{"compound": "BaZnPtTe₃", "space_group": "No. 129", "method": "DFT (r2SCAN)", "ΔE_f [eV per atom]": -0.85}
{"compound": "AgZn₃GaS₅", "space_group": "No. 1", "system": "sulfur-site fluorine, Wyck. 1a, frac. coords. 0.1 0.13 0.4, most defect-favoring growth limit", "method": "r²SCAN with HSE06 band edges", "formation energy E_f of the defect with charge +1 for a Fermi level at the top of the valence band [eV]": 0.06, "formation energy E_f of the defect with charge 0 for a Fermi level at the top of the valence band [eV]": 2.28, "formation energy E_f of the defect with charge -1 for a Fermi level at the top of the valence band [eV]": 3.96}
{"compound": "crystalline Rh₃Mo–Al₂O₃ interface", "method": "r²SCAN with HSE06 band edges", "remark": "a learned potential made the glass; doubtful", "Schottky barrier Φ_p [eV]": 3.635}
{"compound": "Ba₃Fe₂TiO₉", "space_group": "No. 186", "method": "r²SCAN+U", "rate of change of the band gap with pressure [meV/GPa]": 24.7, "calculated dE_g/d ln V [eV]": -3.29, "calculated V(∂E_g^dir/∂V) [eV]": -2.78, "d ln M/d ln V": 0.23, "inverse volume compressibility [GPa]": 133}
{"compound": "Ca₅Ga₄Sn", "space_group": "No. 123", "method": "r²SCAN+SOC", "electronic density of states near the Fermi level (within about 0.2 eV) [states/eV per atom]": 0.382}
{"compound": "CaBi₂O₆", "space_group": "No. 162", "method": "DFT (r2SCAN)", "crystallographic density D_x [g/cm^3]": 6.94, "energy above the lowest-energy combination of other phases [meV atom⁻¹]": 28, "cohesive energy per atom [eV per atom]": 4.11}
{"compound": "Pt₅Al₃", "space_group": "No. 65", "method": "PET-OMat-S (machine-learned potential)", "ΔE_f [eV per atom]": -0.91, "observed": "Pt5Al3 (Pbam): formation enthalpy -704 kJ/mol (quoted from the de Boer and Pretorius compilations)"}
{"compound": "Cu₂CdGeSe₂S₂", "space_group": "No. 42", "system": "germanium-site antimony", "method": "r²SCAN with HSE06 band edges", "transition level ε(0/+) measured from the VBM [eV]": 0.82, "transition level ε(0/+) measured down from the CBM [eV]": 0.40, "transition level ε(-/0) measured from the VBM [eV]": 1.17, "transition level ε(-/0) measured down from the CBM [eV]": 0.05}
{"compound": "Ga₃Al₂P₄Sb", "space_group": "No. 44", "system": "+3% isotropic strain within the (001) plane", "method": "GW (G0W0 from r²SCAN)", "calculated minimum direct energy gap [eV]": 1.558}
{"compound": "Y₆CuSe₃S₂", "space_group": "No. 12", "method": "DFT (r2SCAN)", "real permittivity ε′ at 633 nm": -2.3, "imaginary part of the dielectric function at 633 nm": 7.4}
{"compound": "Ba₃Si₂As₄", "space_group": "No. 15", "method": "r²SCAN+rVV10", "Ba 5p electron count per atom (filled states)": 6.0, "occupied Ba 5p band centre relative to the VBM [eV]": -13.39, "Si 3p electron count per atom (filled states)": 2.6, "As 4s electron count per atom (filled states)": 1.7, "occupied As 4s band centre relative to the VBM [eV]": -10.07, "As 4p electron count per atom (filled states)": 4.3}
{"compound": "MgSc2Se2Te2", "space_group": "P1", "method": "DFT-PBEsol", "softest optical mode frequency at q = 0 (negative if unstable) [cm-1]": 47.14, "relative permittivity ε_r (electronic contribution, averaged over directions)": 6.454, "n_∞ (orientational average)": 2.540}
{"compound": "VPtGe", "space_group": "P21/m", "method": "MS-PBEl", "ΔE_f [eV per atom]": -0.53}
{"compound": "ScMgZr₂C", "space_group": "No. 123", "method": "DFT (r2SCAN)", "unscreened plasma energy of the conduction electrons [eV]": 3.09, "lowest unscreened intraband plasma energy over electric-field directions [eV]": 2.86, "lowest volume plasmon energy E_p [eV]": 15.26, "fraction of incident sunlight absorbed by an opaque specimen [%]": 52, "VLT (10 nm film) [%]": 26, "width of the photon-energy range with hyperbolic dispersion [eV]": 0.00}
{"compound": "Ti₂IrSi₂", "space_group": "No. 127", "method": "DFT (r2SCAN)", "calculated fundamental gap including spin–orbit effects [eV]": 0.00}
{"compound": "Ta₂NbRu₃", "space_group": "No. 123", "method": "DFT (r2SCAN)", "Ta 5d electron count per atom (filled states)": 3.7, "mean energy of the filled tantalum 5d states measured from the Fermi level [eV]": -3.83, "Nb 4d electron count per atom (filled states)": 4.1, "mean energy of the filled niobium 4d states measured from the Fermi level [eV]": -2.34, "Ru 4d electron count per atom (filled states)": 7.3, "mean energy of the filled ruthenium 4d states measured from the Fermi level [eV]": -3.36}